Calculations on triclinic PbCrSn₂Cl₈ [No. 2] with r2SCAN+U+rVV10 yield a m*_DOS (electrons) of 5.9 m_0, a N_c at 300 K of 3.6e+20 cm⁻³, a gap to the next-higher conduction band in the same spin channel of 0.70 eV, a m_h* of 7.0 m_0, a density of states effective mass of holes of 7.0 m_0 and an effective valence band density of states (300 K) of 4.6e+20 cm⁻³.

With r2SCAN+rVV10, we obtain for triclinic (NH₄)₂Zn₅(HPO₃)₆·4H₂O [No. 2] an electron occupation of the 3p subshell per phosphorus atom of 1.5, a band center ε_3p − E_VBM of occupied P states of -5.10 eV, an electron occupation of the 2p subshell per oxygen atom of 5.1 and a band center ε_2p − E_VBM of occupied O states of -2.80 eV.

With r2SCAN, we obtain for monoclinic ScFeZn₁₁ [No. 12] a ρ × λ (worst axis) of 36.7 ×10⁻¹⁶ Ω m².

With LDA, we obtain for orthorhombic Pd₂InGa [No. 65] a density of states N(E) averaged over approximately E_F ± 0.4 eV of 0.377 states/eV per atom.

Calculations on triclinic C₁₇H₁₄BrNO₄ [No. 2] with r2SCAN+rVV10 yield a hole effective mass along [101̄] of 4.0 m_0 and a m_h* (15° from b) of 25 m_0.

Calculations on FeNi2Au [R-3m] with r2SCAN yield a computed E_gap of 0.00 eV.

Calculations on cubic C(110)/trigonal SrMg₂N₂(0001), coincidence cell 2 with r2SCAN+rVV10 yield a minimum distance across the interface d_min of 2.28 Å.

When unstrained C5FeO5 (C2/c) is measured, the volume is 16.01 Å³/atom (diffraction). Calculations on monoclinic C₅FeO₅ [No. 15] (under biaxial strain of -2% in the (001) plane) with r2SCAN+D3(BJ) yield a mean atomic volume of 14.7 Å3/atom.

With PBEsol, we obtain for orthorhombic Cu₂HgGeS₂Se₂ [No. 42] a formation enthalpy of -0.28 eV/atom.

Experiment gives BaO (rocksalt, Fm-3m) a band gap of 4.0 eV. Calculations on tetragonal barium oxide [No. 136] with an optimally tuned hybrid with spin-orbit coupling yield a computed E_gap of 3.71 eV.

With r2SCAN, we obtain for amorphous Al₀.₈Y₀.₂O₁.₅ on GaN (remark: a learned potential made the glass) a density of the insulating layer of 3.51 g/cm³ and a relative permittivity of the insulating film at optical frequencies of 2.94.

Experimentally, unstrained InSb (F-43m) has a volume of 34.12 Å³/atom (diffraction). With LDA, we obtain for zinc-blende InSb [F-43m] (+1.5% biaxial strain in the (111) plane) a mean atomic volume of 34.4 Å3/atom.

With r2SCAN+rVV10, we obtain for perovskite Ti₃AlC(100)/rhombohedral LaCuO₂(011̄2) a minimum distance across the interface d_min of 1.81 Å and an interface dipole of 1.44 eV.

With r2SCAN, we obtain for cubic TaSb [No. 198] a ν_VRH of 0.310, a polycrystalline longitudinal sound velocity of 4.394 km/s, a transverse wave speed c_T in a polycrystalline solid of 2.304 km/s and a Debye temperature derived from elastic moduli of 283.3 K.

Calculations on hexagonal Rb₃TeS₂ [No. 189] with r2SCAN+rVV10 yield a m*_DOS (electrons) of 2.5 m_0, a N_c at 300 K of 9.8e+19 cm⁻³, an energy distance from the lowest conduction band to the next of 0.67 eV, a m_h* of 1.7 m_0, a density of states effective mass of holes of 4.7 m_0 and an effective valence band density of states (300 K) of 2.6e+20 cm⁻³.

Calculations on monoclinic CdRu₁₅C₆₄O₆₄ [No. 12] with r2SCAN+rVV10 yield a formation enthalpy of -0.67 eV/atom.

With LAK, we obtain for fluorite-type cobalt disilicide [No. 225] (uniaxially strained by -2% along [111]) a computed E_gap of 0.00 eV.

With r2SCAN, we obtain for orthorhombic Zr₃Ti₂Zn₃ [No. 71] a bulk modulus B of 111 GPa.

Calculations on triclinic C₁₁H₁₂ClNO₃ [No. 2] with r2SCAN+rVV10 yield an E_hull of 343 meV atom⁻¹, a cohesive energy of the solid of 4.73 eV/atom and a ρ of 1.52 g/cm³.

Calculations on orthorhombic ZrTa₂Ru [No. 71] with r2SCAN yield a Fermi-level density of states g(E_F) in the presence of SOC of 0.49 per eV per atom and a cohesive energy per atom with spin-orbit coupling (SOC) of 6.98 eV/atom.

With r2SCAN, we obtain for tetragonal SrCa [No. 123] a formation enthalpy of 0.02 eV/atom.

Calculations on orthorhombic TiPdCu₂ [No. 59] with r2SCAN yield a mean atomic volume of 13.4 Å3/atom.

Calculations on GdScAu2Ge2 [P3m1] with r2SCAN yield a shortest Au–Ge distance of 2.57 Å, a shortest Sc–Au distance of 2.86 Å and a shortest Gd–Ge distance of 2.97 Å.

With r2SCAN shifted to the HSE06 gap, we obtain for β-K2SO4-type potassium selenate a direct absorption onset at α = 1 μm⁻¹ of 6.86 eV, a computed absorption onset relative to the band gap of 0.87 eV, a direct absorption onset at α = 10 μm⁻¹ of 7.20 eV, an absorption coefficient at 589 nm from direct transitions of 0.00 per μm and an ideal solar conversion efficiency of a 0.5 micron thick PV cell without phonon-assisted absorption of 0.0 %.

With r2SCAN+rVV10, we obtain for monoclinic RbAuBr₂Cl₂ [No. 15] a phonon free energy at 50 K of 21 meV atom⁻¹, a phonon free energy at 100 K of 13 meV atom⁻¹, a phonon free energy at 200 K of -16 meV atom⁻¹, a phonon free energy at 298 K of -57 meV atom⁻¹, a phonon free energy at 600 K of -227 meV atom⁻¹ and a phonon free energy at 1000 K of -511 meV atom⁻¹.

Calculations on the (0 1 0) orthorhombic Cu₂AsSe₂S surface [No. 36] (thickness t = 7.3 Å) with LDA yield a density of states N(E) averaged over approximately E_F ± 0.2 eV of 0.614 states/eV per atom.

Calculations on orthorhombic Co₂Ir₅Ge [No. 38] with r2SCAN yield a total magnetic moment per atom of 0.00 μB per atom.

Calculations on B2 ZrCo [Pm-3m] with r2SCAN, from the Fermi surface yield an average plasma frequency of 5.11 eV.

With r2SCAN, we obtain for monoclinic AgInF₄ [No. 14] a specific heat at constant volume at 298 K of 0.442 J/g·K.

With r2SCAN+rVV10, we obtain for C10H8Cl2N2O3S2Sb2 [P-1] a formation enthalpy of -0.23 eV/atom.

With HSE06, we obtain for the (112̄0) rhombohedral barium bismuthate surface [No. 148] (top layer O, then O and O, from the bulk band edges) a surface ionization energy of 5.05 eV.

Calculations on monoclinic Ca₅Si₂N₆ [No. 15] with r2SCAN yield a √⟨u²⟩ per Cartesian component for Ca at 298 K of 0.095 Å, a √⟨u²⟩ per Cartesian component for Si at 298 K of 0.066 Å and a √⟨u²⟩ per Cartesian component for N at 298 K of 0.084 Å.